Computed values

## Hf₃Te₂SeH₃I₃ (Cm, monoclinic)
rVV10 results
compression modulus: 38 GPa

## Sc₄HfIr₅ (P4/mmm, tetragonal)
DFT (r2SCAN) results
compression modulus: 182 GPa

## RuB2-type osmium diboride
RPBE results
compression modulus: 302 GPa
experimental value: bulk modulus 343 GPa (equation of state)

## C₄H₃Cl₄O₄Rb (P-1, triclinic)
r2SCAN+rVV10 results
compression modulus: 14 GPa

## praseodymium cuprate (Pr₂CuO₄) (Cmce, orthorhombic)
DFT (r2SCAN) results
compression modulus: 142 GPa
experimental value: Pr2CuO4 (I4/mmm): bulk modulus 160 GPa (powder, 300 K, X-ray diffraction under pressure)

## Pd₅SbTe (P4/mmm, tetragonal)
DFT (r2SCAN) results
compression modulus: 131 GPa

## Mg₂Ga₂Se₅ (P-3m1, trigonal)
r2SCAN+rVV10 results
compression modulus: 40 GPa

## MoTeO6 (P-1)
DFT (r2SCAN) results
compression modulus: 80 GPa

## CoPt2NiSi2 (R3m)
hybrid DFT (HSE06) results
compression modulus: 210 GPa

## HfZr₂NiPd₃As₄ (Pm, monoclinic)
DFT (r2SCAN) results
compression modulus: 136 GPa

## SnPO₃Cl₃ (P-1, triclinic)
DFT (r2SCAN) results
compression modulus: 5 GPa

## LaOTeSe2 (P4/nmm)
DFT (r2SCAN) results
compression modulus: 64 GPa